DFT results

With r2SCAN+rVV10, we obtain for rubidium holmium tin bromide (RbHoSnBr₆) (P312) (remark: 4f levels left out) a hull distance of 33 meV/atom, a mass density of 4.13 g/cm3 and a SOC-corrected formation energy of -1.655 eV/atom.

With r2SCAN+rVV10, we obtain for CsCdCmSe₃ (Cmcm) an electron density-of-states effective mass of 1.4 m_0, an effective density of states for electrons at T = 300 K of 4.2e+19 cm⁻³, a ΔE to next CB (same spin) of 0.00 eV, a valence-band hole effective mass of 1.3 m_0, a hole DOS effective mass of 1.8 m_0 and an effective density of states for holes at T = 300 K of 6.2e+19 cm⁻³.

With r2SCAN+D3, we obtain for dolomite CaMg(CO₃)₂ (R3̄) a polycrystalline shear modulus G of 48.7 GPa, a tensile modulus (isotropic) of 126 GPa, a Poisson's ratio (polycrystalline average) of 0.294, an elastic modulus C11 of 218 GPa, an elastic modulus C12 of 74.0 GPa and an elastic modulus C13 of 64.8 GPa. In experiments on it, the shear modulus is 45.7 GPa (dolomite, single crystal, 298 K, isotropic average), the Young's modulus is 116.6 GPa (dolomite), the Poisson's ratio is 0.295 (dolomite), the C11 is 205 GPa (dolomite, 298 K), the C12 is 68.5 GPa (Brillouin scattering) and the C13 is 57.4 GPa (dolomite).

Calculations on iron aluminum germanide (FeAlGe) (I4mm) with PBEsol+DMFT yield a largest persistent d-electron local moment in the paramagnet of 0.729 Bohr magnetons, a maximum equal-time d-shell moment of 1.766 Bohr magnetons and a mass enhancement m*/m of 2.514.

With r²SCAN, we obtain for neodymium copper tungsten oxide (NdCuW₂O₈) (P1̄) (remark: has imaginary modes; without LO-TO splitting) a highest-frequency Γ mode without LO–TO splitting of 913 1/cm.

With r²SCAN, we obtain for B2 IrAl (Pm-3m) a maximum phonon frequency of 448 1/cm, an average phonon frequency of 232 1/cm, a Debye temperature from the mean phonon frequency of 445 K, a max. phononic bandgap width of 97 1/cm, an E_ZPE of 43.1 meV/atom and a specific heat capacity at constant volume cV (T = 298 K) of 0.202 J/(g K).

With HSE, we obtain for Ra₃Mo₂O₆N₂ (R3̄m) a theoretical lowest direct bandgap of 4.54 eV, a theoretical Eg (with SOC) of 4.38 eV and a theoretical minimum direct band gap with spin-orbit coupling of 4.54 eV.

With r²SCAN, we obtain for cesium potassium palladium hydride (CsKPdH₄) (I4̄m2) a hole effective mass in the ab plane of 7.6 m_0 and a mh* (∥ c) of 35 m_0.

With r²SCAN, we obtain for K₂SiO₂S (P1̄) an electron density-of-states effective mass of 0.43 m_0, an effective density of states for electrons at T = 300 K of 7.2e+18 cm⁻³, an E_CB2 − E_CB1 of 1.47 eV, a valence-band hole effective mass of 5.4 m_0, a hole DOS effective mass of 6.0 m_0 and an effective density of states for holes at T = 300 K of 3.7e+20 cm⁻³.

With r²SCAN, we obtain for Ba₂Zn₃In₂ intermetallic (C2/m) an optical absorption per unit volume of a small spherical particle in water between 400 and 700 nm of 18 μm²/μm³ and an optical absorption per unit volume of a small spherical particle in water between 700 and 1350 nm of 6.4 μm²/μm³.

With r2SCAN+U+rVV10, we obtain for rubidium lithium molybdenum chloride (RbLiMoCl₆) (C2) an electron effective mass m* of 29.00 m_0.

Calculations on AsTe₂ (C2/m) with vdW-DF3-opt1 yield a mean atomic volume of 28.1 Å3/atom.

With r²SCAN, we obtain for NaPtPb₂ intermetallic (Cmcm) a lightness (L*) of 77, a CIELAB a* of 1, a CIE 1976 b* coordinate of 2 and a chroma C* of 2.

Calculations on Y₁₅Fe₄ScTa₄O₄₀ (Pm) with r2SCAN+U yield a net magnetic moment μ of 0.00 μB/atom.

Calculations on a gadolinium-on-cadmium substitution (GdCd) in cesium yttrium cadmium selenide (CsYCdSe₃) (Cmcm) with HSE (remark: 4f levels left out) yield a charge-state transition level (+1/0) referenced to the VBM of 2.60 eV, a charge-state transition level (+1/0) under the CBM of 0.53 eV, a charge-state transition level (0/-1) referenced to the VBM of 3.10 eV and a charge-state transition level (0/-1) under the CBM of 0.04 eV.

Calculations on Cr(BF4)2 (C2/c) with r2SCAN+U yield a hull distance of 11 meV/atom and a mass density of 2.81 g/cm3.

With HSE06+SOC, we obtain for electrons in sodium hafnium fluoride (Na₅Hf₂F₁₃) (C2/m) a thermoelectric power at 600 K and a carrier density of 1e+18 cm⁻³ of -522 μV/K, a thermoelectric power at 600 K and a carrier density of 1e+19 cm⁻³ of -325 μV/K, a thermoelectric power at 600 K and a carrier density of 1e+20 cm⁻³ of -144 μV/K and a thermoelectric power at 600 K and a carrier density of 1e+21 cm⁻³ of -56 μV/K.

With GGA-PBEsol, we obtain for Mo₂AlRh intermetallic (Pmm2) a minimum optical phonon frequency ω_min at the Γ point (imaginary modes negative) of -39.40 1/cm.

Calculations on baddeleyite-type HfO₂ (4 GPa) with vdW-DF2 yield a theoretical energy gap of 4.03 eV. As measured, HfO2 (monoclinic, P21/c) at ambient pressure has a band gap of 5.8 eV.

With N12-SX, we obtain for C₂ClNO (P1̄) (remark: doubtful) a harmonic average of the effective mass of holes over crystal directions of 5.442 m_0.

Calculations on calcium indium gallium oxide (CaInGaO₄) (Cmcm) with HSE yield a high-frequency relative permittivity of 3.44, a n of 1.86, a birefringence δ of 0.124, an electronic zero-frequency reflectivity R(0) of 0.090 and a clamped-ion polarisability of 10.3 Å³ per formula unit.

Calculations on ordered Ni₃Ge₀.₅Si₀.₅ (P4/mmm) with r²SCAN yield a net magnetic moment μ of 0.00 μB/atom.

With r2SCAN with HSE06 band edges, we obtain for a beryllium-on-boron substitution (BeB) in Sr₂Ca(BO₃)₂ (R3̄m) (remark: further charges may be stable; The perfect crystal gains by a distortion that a defect or a carrier set off in another calculation, so it is probably unstable at 0 K, and these numbers are for the undistorted form) a ZPL position for electron capture by a center of charge 0 of 3.92 eV, a relaxation energy for electron capture in charge state 0 of 1.54 eV, an average phonon energy for electron capture in charge state 0 of 66 meV, a lower limit on the Huang–Rhys factor for electron capture by a center of charge 0 of 23.5, a classical electron capture barrier ΔEb (initial charge 0) of 0.91 eV and a PL band maximum ħω_max for radiative capture of a CBM electron in charge state 0 of 2.37 eV.

With r2SCAN+U, we obtain for titanium vanadium oxide (TiV₁₅O₂₄) (P1) a stiffness coefficient c45 of -1.2 GPa, a stiffness coefficient c46 of -2.9 GPa and a stiffness coefficient c56 of -10.8 GPa.